Computed values

GGA-PBEsol run on layered alpha-LiAlO2 finished: lowest zone-centre optic mode frequency (negative when imaginary) = 256.6 cm⁻¹, relative permittivity εr (electronic contribution, averaged over directions) = 3.113, average κL at room temperature = 24.19 W m-1 K-1, lattice thermal conductivity perpendicular to the c axis at room temperature = 31.24 W m-1 K-1, κL along the c axis at room temperature = 10.08 W m-1 K-1, average κL at room temperature (isotopically pure) = 25.20 W m-1 K-1; vs observed: LiAlO2 (P41212): thermal conductivity 13.5 W/(m K) (300 K, experimental value quoted from Ortiz et al.)
GGA-PBEsol run on fluorite CdF2 (Fm-3m, no. 225) finished: lowest zone-centre optic mode frequency (negative when imaginary) = 218.0 cm⁻¹, average κL at room temperature = 3.775 W m-1 K-1, average κL at room temperature (isotopically pure) = 3.783 W m-1 K-1; vs observed: thermal conductivity 4.4 W/(m K) (300 K, steady-state longitudinal heat flow)